Calculations on disodium triselenide in Pnma with r²SCAN yield a volume of 24.8 A^3/atom.

Calculations on La2BiCuSe5 in Cmc21 with r2SCAN + spin-orbit coupling yield a spin-orbit-induced spin splitting in the valence band of 7 meV, a k-linear spin-splitting coefficient of the valence band of 0.06 eV Å and a conduction-band spin splitting of 410 meV.

With r²SCAN, we obtain for Sc<sub>2</sub>Zr<sub>2</sub>Zn in I4/mmm an optical dielectric constant (real part, 633 nm) of -6.3 and an absorptive part ε<sub>2</sub> of the complex permittivity for 633 nm light of 14.

Calculations on Sr<sub>3</sub>Ge<sub>2</sub>As<sub>4</sub> in P2<sub>1</sub>/c with r2SCAN and r2SCAN+rVV10 yield a highest polar longitudinal optical phonon frequency of 280 1/cm.

Calculations on a (001) slab of Ni<sub>3</sub>Cu in P4/mmm (terminated by Cu over Ni) with r²SCAN yield a work function of 4.63 eV.

With r²SCAN, we obtain for Mg<sub>2</sub>AlVO<sub>6</sub> in R3 a rigidity modulus of 84.8 GPa, a Young's modulus of 218 GPa, a transverse contraction ratio of 0.28, a calculated density of 3.91 g/cc, a bulk modulus of 166 GPa and a Ranganathan–Ostoja-Starzewski anisotropy index of 1.3.

With r2SCAN+rVV10, we obtain for C<sub>14</sub>H<sub>9</sub>Fe<sub>2</sub>O<sub>7</sub>PS<sub>2</sub> in P-1 a mean atoms-in-molecules (AIM) basin volume for Fe of 9.6 Å3, a mean atoms-in-molecules (AIM) basin volume for H of 5.9 Å3, a mean atoms-in-molecules (AIM) basin volume for C of 11.0 Å3, a mean atoms-in-molecules (AIM) basin volume for P of 4.9 Å3, a mean atoms-in-molecules (AIM) basin volume for O of 19.6 Å3 and a mean atoms-in-molecules (AIM) basin volume for S of 24.2 Å3.

With r2SCAN+U shifted to the HSE06 gap, we obtain for SrLaNiRuO6 in Pc a refractive index at 589 nm at 14° to the c axis of 2.53, a refractive index at 589 nm for light polarized at 21° to a of 2.54 and a n (E ∥ b, λ = 589 nm) of 2.57.

Calculations on zinc-blende indium monoantimonide in F-43m with r2SCAN+rVV10 yield a formation energy relative to the convex hull of 0.0 meV/atom, a cohesion energy of 2.92 eV per atom, a calculated density of 5.67 g/cc and a heat of formation with spin-orbit effects included of -0.204 eV per atom. When it is measured, the cohesive energy is 128 kcal/mol (zincblende), the density is 5.79 g/cm³ (single crystal, 298 K) and the formation enthalpy is -30.5 kJ/mol.

Calculations on Na<sub>2</sub>MnCl<sub>4</sub> in Pbam with r2SCAN+U yield a slope of E<sub>g</sub> versus pressure of -60.6 meV/GPa, a calculated hydrostatic deformation potential of the gap (dE_g/dlnV) of 1.79 eV, a volume scaling exponent of the magnetic moment of 0.01 and a bulk modulus of 29.6 GPa.

Calculations on delta-tungsten mononitride in P-6m2 (+1.5% shear deformation between [0001] and [1-100]) with PET-OMat-S (machine-learned potential) yield a lowest zone-centre optic mode frequency (negative when imaginary) of 315.1 1/cm.

Calculations on PdPt<sub>2</sub>Cu<sub>6</sub> in R-3m with r²SCAN yield a density of states at the Fermi level of 0.37 per eV per atom.

With PET-OMAD-S (machine-learned potential), we obtain for ordered Sn<sub>0.5</sub>Si<sub>0.5</sub>PbO<sub>4</sub> in Cmmm a bulk elastic modulus of 171 GPa.

Calculations on AgIr4S8 in C2/m with r²SCAN yield a single-crystal elastic constant C44 of 46.6 GPa, a single-crystal elastic constant C55 of 58.2 GPa, a single-crystal elastic constant C66 of 53.4 GPa, a single-crystal elastic constant C15 of -0.5 GPa, a single-crystal elastic constant C25 of -5.2 GPa and a single-crystal elastic constant C35 of 0.0 GPa.

With r²SCAN, we obtain for TaNb<sub>14</sub>Rh in P4/mmm a bulk elastic modulus of 185 GPa.

With r²SCAN, we obtain for CdTcO<sub>4</sub>I in C2/m an n-type DOS effective mass of 5.9 m_e, an effective density of states in the conduction band at room temperature of 3.6e+20 cm^-3, an energy difference between the first and second conduction bands of 0.03 eV, a hole effective mass m<sub>h</sub>* of 3.2 m_e, a density of states effective mass of holes of 4.9 m_e and a N<sub>v</sub> at room temperature of 2.7e+20 cm^-3.

Calculations on Mg<sub>2</sub>RuH<sub>4</sub> in Cmcm (temperature: 300 K) with r²SCAN yield a median mean free path of heat carriers of 30 nm and a median heat-carrier speed of 3.5 km s⁻¹.

With r2SCAN+rVV10, we obtain for Fr3NaBr4 in Cmmm a Bader partial charge averaged over Fr sites of 0.84 e, a Bader partial charge averaged over Na sites of 0.90 e and a Bader partial charge averaged over Br sites of -0.85 e.

Calculations on a two-dimensional crystal of ordered SnS<sub>1.5</sub>Se<sub>0.5</sub> in Cm (1 monolayer) with LDA (remark: doubtful) yield a surface electron affinity χ of 5.64 eV.

Calculations on Ca<sub>2</sub>RhIr<sub>3</sub>Sb<sub>4</sub> in P-4m2 with r²SCAN yield a magnitude of the Rh spin magnetic moment with spin-orbit coupling of 0.22 μ_B and a net spin moment μ<sub>S</sub> from a spin-orbit calculation of 0.35 μB per formula unit.

Calculations on a Zr-on-Lu substitution in pyrochlore lutetium stannate with r2SCAN with HSE06 band edges yield an E<sub>ZPL</sub> (hole capture, initial charge 0) of 4.05 eV, a Franck–Condon shift for hole capture at charge 0 of 0.92 eV, a mean phonon energy ħω for hole capture at q = 0 of 64 meV, a lower limit on the Huang–Rhys factor for hole capture by a center of charge 0 of 14.4, a classical barrier ΔE<sub>b</sub> for non-radiative hole capture in the 0 charge state of 2.67 eV and a luminescence band maximum for radiative capture of a hole by the defect with charge 0 of 3.13 eV.

With r²SCAN, we obtain for Pr2Co15Al2 in R-3m a (ρλ)_max (worst transport axis) of 17.9 ×10⁻¹⁶ Ω m² and a spin polarization of the current of 65 %.

With r²SCAN, we obtain for K2OsF6 in P-3m1 a net magnetic moment μ of 0.00 μ_B/atom.

With r²SCAN, we obtain for cubic ClCu6DyO8 in Fm-3m (remark: 4f levels left out) a total moment (4f moments not included) of 2 μB per formula unit, a magnetization excluding 4f moments of 0.12 T and a percent spin polarization at the Fermi level excluding 4f moments of 97.